First-principles data

V2Rh6Ir (C2/m) by r2SCAN → average atomic basin volume of vanadium from Bader analysis 9.1 Å3, average atomic basin volume of rhodium from Bader analysis 14.7 Å3, average atomic basin volume of iridium from Bader analysis 16.1 Å3
Cu9Au2Ge (P4/mmm) by r2SCAN → imaginary dielectric function ε<sub>2</sub> (interband only) at 0.5 eV 91, imaginary dielectric function ε<sub>2</sub> (interband only) at 0.75 eV 37, imaginary dielectric function ε<sub>2</sub> (interband only) at 1 eV 17, imaginary dielectric function ε<sub>2</sub> (interband only) at 1.25 eV 10, imaginary dielectric function ε<sub>2</sub> (interband only) at 1.5 eV 10, imaginary dielectric function ε<sub>2</sub> (interband only) at 2 eV 10
Y2RhAl4Ge2 (I4/mmm) by r2SCAN → mean net atomic charge of Y from Bader analysis 1.54 e, mean net atomic charge of Rh from Bader analysis -4.79 e, mean net atomic charge of Al from Bader analysis 1.52 e, mean net atomic charge of Ge from Bader analysis -2.18 e
Ag<sub>2</sub>BaSiTe<sub>2</sub>Se<sub>2</sub> (#5) by r2SCAN+rVV10 → mean net atomic charge of Ag from Bader analysis 0.21 e, mean net atomic charge of Ba from Bader analysis 1.46 e, mean net atomic charge of Si from Bader analysis 1.61 e, mean net atomic charge of Te from Bader analysis -0.68 e, mean net atomic charge of Se from Bader analysis -1.07 e
Mg<sub>3</sub>Se<sub>2</sub>S (#9) by r2SCAN+rVV10 and r2SCAN (remark: signs depend on the cell's orientation) → piezoelectric charge coefficient d31 2.9 pC/N, piezoelectric charge coefficient d32 2.9 pC/N, piezoelectric charge coefficient d33 -5.8 pC/N, piezoelectric charge coefficient d35 -0.1 pC/N
Eu<sub>2</sub>H<sub>3</sub>Br (#164) by r2SCAN → total magnetic moment per atom 2.33 μ_B/atom
Cu<sub>10</sub>Ni<sub>2</sub>Y (#69) by r2SCAN → mean imaginary dielectric constant ε₂ due to interband transitions at wavelengths of 800 to 2500 nm 47
ZnSc<sub>2</sub>B<sub>6</sub> (#55) by r2SCAN → G-modulus 157 GPa, Young's modulus 370 GPa
Cr<sub>2</sub>Ba<sub>2</sub>OSe<sub>2</sub>F<sub>2</sub> (#139) by HSE06 (remark: not the ground state) → V/N 19.7 A^3/atom
R-3m BaGeF6(11-20) on P63/mmc MoSe2(0001) by r2SCAN+rVV10 → work of separation (WoS) 0.257 J/m², shortest interatomic distance across the interface 3.05 Å, interface dipole Δ -0.0379 eV
AlNi<sub>6</sub>Zr (#123), at 8 GPa by r2SCAN → volumetric change -3.707 %
Pd<sub>3</sub>Mn (#139) by r2SCAN → ρλ along the worst axis 14.9 ×10⁻¹⁶ Ω m²
UCa<sub>3</sub>Na<sub>2</sub>S<sub>6</sub> (#12) by r2SCAN → hole effective mass along the c axis 4.2 m_0
CrLaBaO<sub>4</sub> (#107) by r2SCAN → T<sub>N</sub> 133 K, T<sub>ord</sub> (mean field) 321 K, Weiss temperature -330 K, bandwidth of spin-wave excitations 56 meV, fastest spin-wave speed 24 km/s
Ti2TaW2Mo4 (C2/m) by r2SCAN → 400–700 nm absorption cross section per volume of a sphere in water in the small-particle limit 11 μm²/μm³, 700–1350 nm absorption cross section per volume of a sphere in water in the small-particle limit 4.1 μm²/μm³
SrCd2 (Imma), (110) surface, 8.5 Å film by SOGGA → surface energy 0.82 J/m²
PdZn on an O-terminated diamond(001) substrate by r2SCAN → interface energy per unit area -1.16 J/m²
Ga<sub>3</sub>Ag<sub>3</sub>SiSe<sub>8</sub> (#81) by r2SCAN+rVV10 shifted to the HSE06 gap → calculated absorption onset relative to the band gap 0.14 eV, photon energy hν at the 10 per micron onset of direct absorption 2.95 eV, direct absorption coefficient at 589 nm 0.22 per μm, η<sub>max</sub> of an ideal 0.5 μm thick solar cell (direct transitions only) 17.6 %
B2 ZnTm by r2SCAN+rVV10 → elastic tensor component C<sub>33</sub> 111 GPa, elastic tensor component C<sub>44</sub> 58.7 GPa, elastic tensor component C<sub>66</sub> 58.7 GPa; vs observed: C44 = 52.2 GPa (300 K)
PbFCl-type NdSF, interstitial fluorine (F<sub>i</sub>) by r2SCAN with HSE06 band edges (remark: 4f levels left out) → charge-state transition level (+/-) referenced to the VBM 1.64 eV, charge-state transition level (+/-) under the CBM 0.52 eV
Al<sub>2</sub>CaO<sub>4</sub> (#4) by r2SCAN → largest linear electro-optic coefficient 1.31 pm/V, largest product of the cubed refractive index and the Pockels coefficient 6.03 pm/V, max. EO figure of merit n³r/ε<sub>r</sub> (ε<sub>r</sub> parallel to the field) 0.60 pm/V
RbMgInBr6 (P-31c) by r2SCAN+rVV10 → centroid of the occupied Br 4p PDOS (E<sub>VBM</sub> = 0) -1.09 eV
MgCuAg<sub>2</sub>F<sub>6</sub> (#14) by r2SCAN → formation energy relative to the convex hull 20 meV per atom, cohesive energy of the solid 3.82 eV atom⁻¹, density ρ 5.72 g/cm^3
NiCa<sub>2</sub>Sr (#63) by r2SCAN+rVV10 → bare Drude plasma energy 2.47 eV, minimum unscreened plasma energy over polarizations 2.16 eV, lowest plasmon energy 5.65 eV, −Re(ε)/Im(ε) at a wavelength of 633 nm 0.69, solar absorptivity of the opaque material 36 %, visible light transmittance of a 10 nm film 39 %